- tetragonal MnCoFe$_2$ intermetallic (No. 123), 3:3 superlattice: MEAM (force field) volume per atom 11.8 A^3/atom
- triclinic zirconium ruthenium carbide (Zr$_6$RuC) (No. 2): HSE06 volume per atom 19.7 A^3/atom
- orthorhombic europium iridium boride (EuIr$_2$B$_2$) (No. 70): r²SCAN volume per atom 15.0 A^3/atom; vs expt.: volume 14.99 Å³/atom (diffraction)
- monoclinic rubidium americium fluoride (RbAm$_2$F$_8$) (No. 12): r²SCAN volume per atom 15.6 A^3/atom
- orthorhombic barium lanthanum tantalum oxide (Ba$_4$LaTa$_{10}$O$_{30}$) (No. 44): r²SCAN volume per atom 13.8 A^3/atom
- monoclinic MnNi$_3$Ga intermetallic (No. 15): r²SCAN volume per atom 11.6 A^3/atom
- Cs2LiInAs2 (Ibam): r2SCAN+rVV10 volume per atom 30.6 A^3/atom
- trigonal NaKSeS (No. 156): MS2 volume per atom 28.7 A^3/atom
- triclinic Os$_2$Sb$_2$TeS (No. 2), -2.4% uniaxial strain parallel to [010]: r²SCAN volume per atom 20.4 A^3/atom
- orthorhombic Ga$_5$P$_4$Sb (No. 44), (100)-plane biaxial strain: +1%: mBEEF volume per atom 22.2 A^3/atom
- BaCa2La (R3m): r²SCAN volume per atom 46.3 A^3/atom
- cubic Pt$_7$Al intermetallic (No. 225), +2% uniaxial strain parallel to [111]: GFN1-xTB (tight binding) volume per atom 16.3 A^3/atom
- rhombohedral NdOF (No. 166): r²SCAN volume per atom 14.9 A^3/atom; vs expt.: volume 14.74 Å³/atom (diffraction)
- trigonal La$_{14}$Co$_3$Pt$_6$ intermetallic (No. 156): r²SCAN volume per atom 27.8 A^3/atom
- rhombohedral thallium uranium plutonium sulfide (Tl$_4$UPu$_3$S$_8$) (No. 166): r2SCAN+rVV10 volume per atom 26.9 A^3/atom
- tetragonal MgBeSi$_2$As$_4$ (No. 82), (001)-plane biaxial strain: -2%: r²SCAN volume per atom 20.7 A^3/atom
- trigonal rubidium sodium tantalum selenide (Rb$_2$NaTa$_3$Se$_9$) (No. 164): PBEsol volume per atom 25.7 A^3/atom
- SrSnBr6 (Fm-3m): SevenNet-0 (machine-learned potential) volume per atom 47.6 A^3/atom
- P4SeS (P-1): PET-MAD-S 1.6+D3(BJ) (machine-learned potential) volume per atom 20.1 A^3/atom
- tetragonal LiZn$_2$GaPb intermetallic (No. 119): vdW-DF-C09 volume per atom 21.4 A^3/atom
- hexagonal TiNiGa intermetallic (No. 194): r²SCAN volume per atom 13.6 A^3/atom; vs expt.: TiNiGa (P-62m): volume 14.08 Å³/atom (diffraction)
- CuZn2AlTe4 (C2): PBEsol volume per atom 27.3 A^3/atom
- SrAl (P63/mmc): BEEF-vdW volume per atom 36.9 A^3/atom
- triclinic Rb$_4$BeAsP (No. 1): PET-MAD-S 1.6 (machine-learned potential) volume per atom 37.0 A^3/atom